K4Cu4SeS3 (Imm2, orthorhombic), +2.4% biaxial strain in the (010) plane by hybrid DFT (HSE06) -> lowest optical phonon at the zone centre (negative if imaginary) 56.75 cm⁻¹
foordite tin niobate by GW (G0W0 from r²SCAN) -> calculated band gap 3.07 eV; vs experiment: optical gap = 2.33 eV (roughly, with about 2.45 eV in most powders from a flux, at an unstated temperature, by diffuse reflectance)
potassium copper telluride (KCu3Te2) (C2/m, monoclinic) by HSE06 with spin–orbit coupling -> undoped carriers of each sign (900 K) 2e+16 per cm³
mercury beryllium sulfide (HgBeS2) (Pna21, orthorhombic), point defect La_Hg, in the growth that favours it most by r²SCAN with HSE06 band edges (remark: further charges may be stable) -> formation energy with Fermi level in mid gap 1.30 eV
Ag2CdSiO4 (I-4, tetragonal) by DFT (r2SCAN) -> highest polar longitudinal frequency 913 cm-1
molybdenum boride (Mo3B2) (P4/mbm, tetragonal) by DFT (r2SCAN) -> mean phonon frequency (Mo) 201 cm-1, mean phonon frequency (B) 524 cm-1
MgAl2Te2Se2 (P1) by r²SCAN+rVV10 -> vibrational free energy (50 K) 34 meV/atom, vibrational free energy (100 K) 29 meV/atom, vibrational free energy (200 K) 9 meV/atom, vibrational free energy (298 K) -22 meV/atom, vibrational free energy (600 K) -158 meV/atom, vibrational free energy (1000 K) -397 meV/atom
BaAu2VSe4 (I222), spins ferromagnetic by DFT (LDA) -> net magnetic moment 0.13 μB/atom
La-Y-Mg compound La5YMg2 (I4/mmm, tetragonal) by DFT (r2SCAN) -> electrons per atom (filled shells, La 5d) 2.5, band centre from the Fermi level (filled shells, La 5d) -1.00 eV, electrons per atom (filled shells, La 4f) 0.1, band centre from the Fermi level (filled shells, La 4f) -0.60 eV, electrons per atom (filled shells, Y 4d) 1.9, band centre from the Fermi level (filled shells, Y 4d) -0.91 eV
lead cadmium fluoride (PbCdF4) (P4/mmm, tetragonal), at 5 GPa by HSE06+BSE -> binding energy of the lowest direct exciton 0.575 eV, energy of the lowest bright exciton 4.642 eV, refractive index at 589 nm with excitons 1.890
Sr5Ga2 (C2/c) by DFT (r2SCAN) (remark: metallic, and in good metals electrons carry most of the heat) -> bulk over shear modulus 2.03, longitudinal sound speed 3.09 km/s, transverse sound speed 1.69 km/s, mean sound speed 1.88 km/s, Debye temperature 163 K, minimum lattice thermal conductivity 0.30 W/(m K)
Ag-Co-Al compound AgCo5Al6 (Cmmm, orthorhombic) by DFT (r2SCAN) -> density of states within about 0.4 eV of the Fermi level 0.341 states/eV per atom, spin polarisation near the Fermi level 21.89 %, largest spin moment on one atom 0.919 μB